According to r2SCAN, Y2Pt3GaAl4 (P-4m2) (remark: metallic, and in good metals electrons carry most of the heat) has a bulk over shear modulus of 4.99, a longitudinal sound speed of 4.32 km/s, a transverse sound speed of 1.72 km/s, a mean sound speed of 1.95 km/s, a Debye temperature of 219 K and a minimum lattice thermal conductivity of 0.62 W/(m K).
According to HSE12s, half-Heusler TiPtGe (F-43m) has a theoretical band gap of 1.5 eV.
At the r2SCAN level, LaGaSi2 (No. 164) shows an energy of formation of -0.5 eV per atom.
At the r2SCAN level, AgHf2TeO8 (No. 65) (temperature: 600 K) shows a lattice thermal conductivity within one 100 nm grain (a) of 5.0 W/(m K), a lattice thermal conductivity within one 100 nm grain (b) of 5.2 W/(m K) and a lattice thermal conductivity within one 100 nm grain (c) of 4.7 W/(m K).
According to r²SCAN+rVV10, a HfS3/WSSe van der Waals heterostructure has a binding energy of 17.71 meV/Å², a spacing of 3.499 Å and an interface dipole of 0.014 eV.
According to r²SCAN+rVV10, Ca3Sn2S7 (No. 173) (temperature: 600 K) has a frequency below which heat is carried in 100 nm grains (50%) of 43 cm-1 and a frequency below which heat is carried in 100 nm grains (90%) of 102 cm-1.
According to HSE06, the (0001) MoS2 surface (No. 194) (top layer S, then Mo, from the bulk band edges) has a surface ionization energy of 6.0 eV. In the lab, MoS2 (2H monolayer, P63/mmc) shows a surface ionisation energy of 6.02 eV (monolayer, UPS).
At the r²SCAN+rVV10 level, Eu2OI2 (No. 72) shows an electrons per atom (filled shells, I 5p) of 5.2 and a band centre from the Fermi level (filled shells, I 5p) of -4.84 eV.
At the r²SCAN+rVV10 level, Fr2NaI (No. 123) shows a states at Fermi level with spin-orbit coupling of 0.33 per eV per atom.
According to r²SCAN+U+rVV10, CsCoScCl6 (No. 5) has a magnetisation of 0.13 T.
At the r2SCAN level, YPd2Ga5 (No. 71) shows a field gradient Vzz (Y) of 7.20 ×10²¹ V/m², a field gradient's asymmetry (Y) of 0.02, a field gradient Vzz (Pd) of -1.88 ×10²¹ V/m², a field gradient's asymmetry (Pd) of 0.61, a quadrupole coupling size (Pd) of 30.0 MHz and a highest NQR line (Pd) of 8.47 MHz.
At the LDA level, Mo2Re2S5Te3 (No. 6) shows a theoretical band gap of 0.0 eV.
According to r2SCAN, the (210) ZrCuGe surface (No. 62) has a surface energy of 1.6 J/m².
At the r2SCAN level, WRu3 (No. 44) shows a volume of 14 Å³ per atom.
According to r²SCAN+rVV10, an Au(001)/Hf-ended orthorhombic perovskite-structured SrHfO3(010) stack (remark: this method failed a lab check: a work of adhesion's change between two substrates) has a work of separation of 1.11 J/m², a work of adhesion (at most twice the metal's surface energy) of 1.11 J/m² and a contact angle of 102 degrees.
According to r²SCAN shifted to the HSE06 gap, LiCe2N3 (No. 71) has a theoretical onset above band gap of 0.54 eV, an onset of direct absorption at 10 per μm of 2.73 eV, a direct absorption at 589 nm of 0.00 per μm and an efficiency of an ideal solar cell 0.5 μm thick by direct absorption of 9.5 %.